{"formula": "AcAgOSe", "sg": "P4/nmm", "case": "+1% biaxial strain in the (110) plane", "xc": "r2SCAN+D3(BJ)", "lowest Γ-point phonon frequency excluding acoustic modes (imaginary reported as negative) [cm⁻¹]": 41.86, "mean electronic dielectric constant ε_∞": 6.356, "long-wavelength refractive index n_∞ averaged over polarisation directions": 2.521}
{"formula": "Al2GaMg2", "sg": "#65", "xc": "DFT (r2SCAN)", "average Bader volume of Mg [Å^3]": 6.9, "average Bader volume of Ga [Å^3]": 30.6, "average Bader volume of Al [Å^3]": 24.0}
{"formula": "V2Bi4O11", "sg": "#2", "case": "substitutional As on the Bi site (As_{Bi}) (site 2 of 2), 1 out of 8", "xc": "DD-RSH-CAM", "calculated largest energy gap near the Fermi level [eV]": 4.251, "calculated electronic gap between occupied and empty levels [eV]": 4.251}
{"formula": "Zn5Se4S", "sg": "R3m", "xc": "DFT (r2SCAN)", "n_o": 2.494, "refractive index n_c (E ∥ c)": 2.489}
{"formula": "CuY2Sb4", "sg": "#115", "xc": "r2SCAN+rVV10", "E_f [eV atom⁻¹]": -0.80}
{"formula": "Sn2Ga3", "sg": "#166", "xc": "DFT (r2SCAN)", "density of states at the Fermi level with spin-orbit coupling [per eV per atom]": 0.46}
{"formula": "V2ZnO2F8", "sg": "#2", "xc": "r2SCAN+rVV10", "shortest V–O bond length [Å]": 1.55, "shortest V–F bond length [Å]": 1.80, "shortest Zn–F bond length [Å]": 2.00}
{"formula": "IGTO glass (Ga:Sn:In = 38:33:29)", "xc": "r2SCAN+rVV10", "remark": "a learned potential made the glass", "volumetric mass density [g/cc]": 6.22}
{"formula": "L21 InPd2Mn", "case": "P = 2.5 GPa", "xc": "PET-OMat-S (machine-learned potential)", "lowest Γ-point phonon frequency excluding acoustic modes (imaginary reported as negative) [cm⁻¹]": 110.5}
{"formula": "HoAsO4", "sg": "#141", "xc": "HSEsol", "remark": "doubtful: the run may have ended in a false, metastable or unconverged electronic or spin state", "calculated VBM–CBM gap [eV]": 0.00}
{"formula": "YAlGe", "sg": "Cmcm", "xc": "AM05", "volume [Å³ per atom]": 21.7, "experiment": "volume = 20.31 Å³/atom (diffraction)"}
{"formula": "ZrPd2Sb", "sg": "#194", "xc": "DFT (r2SCAN)", "imaginary part of the dielectric constant due to interband transitions at 3 eV": 16, "imaginary part of the dielectric constant due to interband transitions at 5 eV": 8.6}
{"formula": "Si0.716C0.284:H glass (19 at.% H, 2.174 g/cc)", "xc": "r2SCAN+rVV10", "remark": "a learned potential made the glass", "Young's modulus [GPa]": 109.788, "bond length (mean) [Å]": 2.113, "E_form [eV atom⁻¹]": 0.199, "hydrostatic pressure [GPa]": -3.114}
{"formula": "GeSb2Te4", "sg": "#55", "xc": "HSE06 + spin-orbit coupling", "intrinsic electrical conductivity divided by the relaxation time at room temperature [×10¹⁸ per Ω m s]": 0.0025, "intrinsic electrical conductivity divided by the relaxation time at 600 K [×10¹⁸ per Ω m s]": 0.26, "intrinsic electrical conductivity divided by the relaxation time at 900 K [×10¹⁸ per Ω m s]": 1.5}
{"formula": "Sc6TeO12", "sg": "R-3", "case": "N on O's site, site 18f at 0.03 0.19 0.88, in the growth that favours it most", "xc": "r2SCAN with HSE06 band edges", "remark": "further charges may be stable", "defect formation energy with E_F halfway between the VBM and CBM [eV]": 3.58}
{"formula": "BiO4I", "sg": "#29", "case": "Bi vacancy (V_{Bi})", "xc": "r2SCAN+rVV10 with HSE06 band edges", "trap level E_t − E_v (+1/+2) [eV]": 0.57, "trap depth E_c − E_t (+1/+2) [eV]": 2.98, "trap level E_t − E_v (-3/+1) [eV]": 1.21, "trap depth E_c − E_t (-3/+1) [eV]": 2.33}
{"formula": "Mg4Hg3CdS2Se6", "sg": "#8", "case": "uniaxial strain ∥ [010]: -2%", "xc": "GW (G₀W₀@r2SCAN)", "calculated VBM–CBM gap [eV]": 1.10}
{"formula": "Pt3Mg2La3", "sg": "#193", "xc": "DFT (r2SCAN)", "CIELAB lightness": 75, "CIE a*": 6, "CIE 1976 b* coordinate": 10, "chroma C*": 11}
{"formula": "Si2B7P7", "sg": "R3m", "xc": "DFT (r2SCAN)", "crystal density [g/cc]": 2.87, "E_compound − E_competing phases [meV/atom]": 122, "energy of cohesion [eV atom⁻¹]": 5.08}
{"formula": "rhombohedral TlBiS2 (10-14)/cubic Si (100)", "xc": "r2SCAN+rVV10", "d_min (film–substrate) [Å]": 2.14, "interface dipole potential [eV]": -0.665}
{"formula": "Cs2MoBr5Cl", "sg": "Fmm2", "xc": "r2SCAN+U+rVV10 shifted to the HSE06 gap", "calculated onset energy in excess of the band gap E_g [eV]": 0.35, "direct absorption edge (α = 10 μm⁻¹) [eV]": 2.37, "direct absorption coefficient at 589 nm [per μm]": 4.6, "limiting efficiency of a 0.5-micrometre-thick solar cell based on the direct absorption spectrum [%]": 24.1}
{"formula": "CaLa3Bi2", "sg": "P-4m2", "xc": "r2SCAN+rVV10", "remark": "metallic, and in good metals electrons carry most of the heat", "ratio of bulk to shear moduli (K/G)": 1.73, "longitudinal wave velocity [km s⁻¹]": 3.46, "sound velocity v_T (shear mode) [km s⁻¹]": 1.98, "Debye sound velocity v_D [km s⁻¹]": 2.20, "T_Debye [K]": 202, "glass limit of κ_lat [W/(m K)]": 0.39}
{"formula": "HoIrSn", "sg": "P-62m", "xc": "DFT (r2SCAN)", "room-temperature resistivity [micro-ohm cm]": 55.0}
{"formula": "half-Heusler CuMgSb", "sg": "#216", "case": "neutral interstitial Cu (Cu_{i}), 24-atom supercell, referenced to the pure elements", "xc": "DFT (r2SCAN)", "E_form [eV]": 1.72}
{"formula": "TiGeO4", "sg": "#14", "case": "(001)-oriented surface, film thickness 4.9 Å", "xc": "DFT (r2SCAN)", "surface energy [J/m^2]": 1.19}
{"formula": "Pd4MgLa2P3", "sg": "#115", "xc": "DFT (r2SCAN)", "P 3p orbital occupancy per atom": 3.8, "P 3p-band center vs. E_F (occupied states) [eV]": -3.77}
{"formula": "NaCuScCl6", "sg": "C2", "xc": "DFT (r2SCAN)", "m_e* [m0]": 28.00}
{"formula": "hexagonal YCu5 (0001)/cubic GaSb (111)B contact, fit 2", "xc": "r2SCAN+rVV10 with HSE06 band edges", "remark": "this method failed a lab check: a barrier's change between two metals on one substrate", "n-type SBH [eV]": 0.639, "p-type SBH [eV]": -0.0243}
{"formula": "BeCaAsF", "sg": "#129", "case": "temperature: 300", "xc": "Boltzmann equation in PET-MAD, on a structure that the potential relaxed and DFT didn't", "off-diagonal share of the lattice thermal conductivity at room temperature in an MLIP-based BTE calculation [%]": 1.79, "relative contribution of four-phonon processes to the scattering of heat-carrying modes at room temperature, from the Boltzmann transport equation with a machine-learned potential [%]": 8.0, "phonon MFP at 50% of cumulative κ_L at room temperature from the Boltzmann transport equation with an MLIP [nm]": 17.8, "κ_ph(300 K) along a from Boltzmann transport with a machine-learned force field [W/(m K)]": 13.03, "BTE-calculated LTC along the b axis at room temperature using a machine-learning force field (MLFF) [W/(m K)]": 13.03, "c-axis lattice thermal conductivity at room temperature from the Boltzmann transport equation with a machine-learned potential [W/(m K)]": 5.82}
{"formula": "Al2GeSe", "sg": "#122", "case": "substitutional N on the Se site (N_{Se})", "xc": "r2SCAN with HSE06 band edges", "trap level E_t − E_v (-1/0) [eV]": 0.05, "trap depth E_c − E_t (-1/0) [eV]": 1.76}
{"formula": "VTe", "sg": "#129", "case": "T = 600 K", "xc": "r2SCAN+rVV10", "lattice thermal conductivity along the a axis within a single 100 nm grain [W/(m K)]": 4.5, "lattice thermal conductivity κ_L of an individual 100 nm crystallite along the b axis [W/(m K)]": 4.5, "intragrain lattice thermal conductivity along c for a grain size of 100 nm [W/(m K)]": 0.59}
{"formula": "Mg2Mn2Ta2O9", "sg": "P-3c1", "case": "at 600 K", "xc": "r2SCAN+U", "phonon thermal conductivity along the a axis [W/(m K)]": 2.9, "phonon thermal conductivity along b [W/(m K)]": 2.9, "lattice thermal conductivity along the c axis [W/(m K)]": 2.9}